First-principles data

Crystal  Symmetry  Case  Functional  Result  measured
VNi$_2$Ag  P4/mmm  -  vdW-DF2  lowest zone-center optical phonon frequency (negative if imaginary) 77.49 1/cm  -
B1 HfC  -  (111) biaxial strain, ε$_∥$ = +3%, ε$_⊥$ = 0  HISS+SOC  lowest zone-center optical phonon frequency (negative if imaginary) 340.7 1/cm  -
Ga5P4Sb  Imm2  +1% biaxial strain in the (100) plane  HSE06 hybrid DFT  lowest zone-center optical phonon frequency (negative if imaginary) 64.94 1/cm  -
Sr$_3$Ca$_3$PbS$_8$  R$\bar{3}$m  -  DFT (PBEsol)  lowest zone-center optical phonon frequency (negative if imaginary) 66.76 1/cm  -
Ni$_2$AuZn  P4/mmm  -  r2SCAN meta-GGA  lowest zone-center optical phonon frequency (negative if imaginary) 116.8 1/cm  -
PbCd$_3$S$_4$  Cm  -  PET-OMAD-S (machine-learned potential)  lowest zone-center optical phonon frequency (negative if imaginary) 32.79 1/cm  -
Cd$_2$ThS$_4$  Cmmm  -  r²SCAN+D3(BJ)-ATM  lowest zone-center optical phonon frequency (negative if imaginary) 24.77 1/cm  -
α-Li$_2$O  -  -  r²SCAN+D3(BJ)  lowest zone-center optical phonon frequency (negative if imaginary) 485.2 1/cm; relative permittivity ε$_r$ (electronic contribution, averaged over directions) 2.731; directionally averaged long-wavelength refractive index 1.653; birefringence (n$_e$ − n$_o$) 0.000  electronic permittivity 2.68 (infrared reflectivity), refractive index 1.644 (antifluorite (C1), at 589 nm)
ordered Cd$_{0.25}$Zn$_{0.75}$Te  P$\bar{4}$m2  -0.8% isotropic strain within the (001) plane  DFT (PBEsol)  lowest zone-center optical phonon frequency (negative if imaginary) 36.08 1/cm  -
AgCu7  P-6m2  -  GFN1-xTB (tight binding)  lowest zone-center optical phonon frequency (negative if imaginary) -68.62 1/cm  -
Cs$_2$NaRhCl$_6$  Fm$\bar{3}$m  -  PET-OMat-S (machine-learned potential)  lowest zone-center optical phonon frequency (negative if imaginary) 45.07 1/cm  -
B$_2$PAs  P$\bar{4}$m2  +1.5% isotropic strain within the (100) plane  HSE06 hybrid DFT  lowest zone-center optical phonon frequency (negative if imaginary) 261.5 1/cm  -
Sc$_2$Ti$_3$N$_4$  P$\bar{3}$m1  -  DFT (PBEsol)  lowest zone-center optical phonon frequency (negative if imaginary) 70.57 1/cm  -
Fe$_4$Al$_3$  I4/mmm  +4.5% strain applied along the [001] axis  DFT (PBEsol)  lowest zone-center optical phonon frequency (negative if imaginary) 118.3 1/cm  -
monoclinic ordered Nb₂CSe₀.₅S₀.₅Te  Cm, No. 8  biaxially strained by +0.5% in the (100) plane  r²SCAN+D3(BJ)  lowest zone-center optical phonon frequency (negative if imaginary) 94.85 1/cm  -
SrHOBr  P6$_3$mc  using the SrHOCl cell parameters  DFT (PBEsol)  lowest zone-center optical phonon frequency (negative if imaginary) 40.77 1/cm; relative permittivity ε$_r$ (electronic contribution, averaged over directions) 3.249; directionally averaged long-wavelength refractive index 1.803; birefringence (n$_e$ − n$_o$) -0.013  -
Ru2CuPtO8  Immm  -1.5% biaxial strain in the (100) plane, other dimensions held  DFT (PBEsol)  lowest zone-center optical phonon frequency (negative if imaginary) -54.53 1/cm  -
ordered Ta$_{0.5}$Nb$_{0.5}$Cr$_2$  F$\bar{4}$3m  -  r2SCAN meta-GGA  lowest zone-center optical phonon frequency (negative if imaginary) 164.3 1/cm  -
K$_2$Ca$_2$BiAs  P4mm  -  DFT (PBEsol)  lowest zone-center optical phonon frequency (negative if imaginary) 43.94 1/cm  -
CsGdO2  P63/mmc  -  r2SCAN meta-GGA  lowest zone-center optical phonon frequency (negative if imaginary) 34.85 1/cm  -
TaW$_3$Nb$_2$  Cmm2  -  PET-MAD-S 1.6 (machine-learned potential)  lowest zone-center optical phonon frequency (negative if imaginary) 50.00 1/cm  -
Sc2SnSiO7  Cm  -  DFT (PBEsol)  lowest zone-center optical phonon frequency (negative if imaginary) 79.85 1/cm; relative permittivity ε$_r$ (electronic contribution, averaged over directions) 3.780; directionally averaged long-wavelength refractive index 1.944  -
CuO  P3m1  -  PET-MAD-S 1.6 (machine-learned potential)  lowest zone-center optical phonon frequency (negative if imaginary) 34.49 1/cm  -
La$_2$Rh$_3$Zn  R$\bar{3}$m  -  PET-MAD-S 1.6 (machine-learned potential)  lowest zone-center optical phonon frequency (negative if imaginary) 64.68 1/cm  -